With r2SCAN+rVV10 with HSE06 band edges, we obtain for P-3m1 MgCl2(0001) on Pnma Bi2S3(100) a valence band offset of MgCl₂ with respect to Bi₂S₃ of -2.84 eV and a conduction band offset of MgCl₂ with respect to Bi₂S₃ of 2.54 eV.
With r2SCAN meta-GGA, we obtain for CoCuGa2 in P4/mmm a Bader partial charge averaged over Co sites of -0.31 e, a Bader partial charge averaged over Cu sites of -0.17 e and a Bader partial charge averaged over Ga sites of 0.24 e.
Calculations on diniobium carbide in P-3m1 with DFT (PBEsol) yield a volumetric mass density of 7.93 g cm⁻³, a formation energy with respect to competing phases of 17 meV per atom and a N(EF) of 0.44 per eV per atom. Measurements on it find a density of 7.85 g/cm³ (Mo2C type, x-ray).
With r2SCAN meta-GGA, we obtain for Y4AgAl3 in P4/mmm an intensity reflection coefficient at 450 nm of 56 %, an intensity reflection coefficient at 550 nm of 59 %, an intensity reflection coefficient at 633 nm of 61 % and an intensity reflection coefficient at 650 nm of 61 %.
Calculations on 1T-titanium disulfide with r2SCAN+D3(BJ) yield a heat of formation of -1.58 eV per atom. In experiments on it, the formation enthalpy is -407.1 kJ/mol, or -1.4064 eV/atom (A (low-temperature solid), 298 K).
Calculations on the 121Sb Mössbauer spectrum of Tl3Ca2SbO6 in C2/m with r2SCAN meta-GGA yield a Sb Mössbauer isomer shift with respect to InSb of 7.33 mm/s, a Mössbauer quadrupole coupling of antimony of -3.12 mm/s, a Sb-site Vzz of 7.12 ×10²¹ V/m² and a Sb quadrupolar asymmetry parameter ηQ of 0.42.
Calculations on a neutral vacant La site (Va_La) (next to 2 Bi, 1 Co, 4 La and 3 Sn) in La₄CoSnBi in P2₁/m (28-atom cell) with r2SCAN meta-GGA yield an avg. 1NN radial relaxation around the defect (+ outward, − inward) of 0.069 Å and a maximum host-atom displacement Δr_max of 0.375 Å.
With r2SCAN meta-GGA, we obtain for Li₃Cu₄Ga₂ in P-3m1 a plasma frequency of 7.45 eV, a Fermi-surface rms average of vF of 9.85 ×10⁵ m/s, a product of electrical resistivity ρ and carrier mean free path λ of 8.99 ×10⁻¹⁶ Ω m², a lowest free-carrier plasma energy of 6.13 eV, a maximum plasma frequency of 8.03 eV and a ρ0λ along the best axis of 7.83 ×10⁻¹⁶ Ω m².
Calculations on B2 NiGa in Pm-3m with AM05 yield a heat of formation of -0.44 eV per atom. Experimentally, it has a formation enthalpy of -89.81 kJ/mol (powder, 298 K, direct synthesis calorimetry).
Calculations on C₁₂H₈CdN₂O₃S₂ in P-1 with r2SCAN + spin-orbit coupling yield a valence-band spin-splitting energy of 0.00 meV, a spin-splitting parameter α of the valence band of 0.00 eV Å, a CB spin splitting of 0.00 meV and a spin-splitting parameter α of the conduction band of 0.00 eV Å.
Calculations on Mg₅Rh(001) in C2/m (Mg termination above Mg and Mg) with r2SCAN meta-GGA yield a work function of 3.69 eV.
With r2SCAN+rVV10 shifted to the HSE06 gap, we obtain for Sr₃CeTh₂As₆ in C2/m a real part of the refractive index at 589 nm with the electric field 4° off the a axis of 3.18, a nb(589 nm) of 3.19 and a refractive index at 589 nm nearly normal to the ab plane of 3.06.